DFT results

r²SCAN+U run on NiF₃ (space group R3̄) finished: largest atomic moment = 1.68 μB, magnetisation = 0.27 T, lead of parallel spins over the best other order = 10 meV per magnetic atom
GGA-PBEsol run on Sc₃ZrCo₃Pd₄Sn₄ (space group R3m) finished: largest atomic moment = 1.12 μB, magnetisation = 0.00 T, size of the spin polarisation at Fermi level = 0.00 %, lead of parallel spins over the best other order = -39 meV per magnetic atom
r²SCAN run on Mn₆RhSi (space group Fm3̄m) finished: largest atomic moment = 3.70 μB, magnetisation = 0.62 T, size of the spin polarisation at Fermi level = 28 %, lead of parallel spins over the best other order = -161 meV per magnetic atom
r²SCAN+U run on CaFeRuO₄ (space group Pmc2₁) (remark: the magnetic order is undecided) finished: largest atomic moment = 3.95 μB, magnetisation = 0.05 T, size of the spin polarisation at Fermi level = 29 %, lead of parallel spins over the best other order = -47 meV per magnetic atom
r²SCAN run on Co₂ZrGe (space group P6₃/mmc) finished: largest atomic moment = 1.29 μB, magnetisation = 0.00 T, size of the spin polarisation at Fermi level = 0.00 %, lead of parallel spins over the best other order = -62 meV per magnetic atom
r²SCAN+U run on ZnCo₂MnO₄ (space group I4̄2m) finished: largest atomic moment = 3.96 μB, magnetisation = 0.12 T, lead of parallel spins over the best other order = -107 meV per magnetic atom
r²SCAN run on CuInCr4S8 (space group F-43m) finished: largest atomic moment = 2.70 μB, magnetisation = 0.00 T, lead of parallel spins over the best other order = -5 meV per magnetic atom [expt.: ordered moment 2.54 μB (A-site ordered spinel (breathing pyrochlore), for Cr, 2 K, powder neutron diffraction)]
r²SCAN+rVV10 run on PbCuCrS₃ (space group Pnma) (remark: the magnetic order is undecided) finished: largest atomic moment = 2.75 μB, magnetisation = 0.31 T, lead of parallel spins over the best other order = -0.7 meV per magnetic atom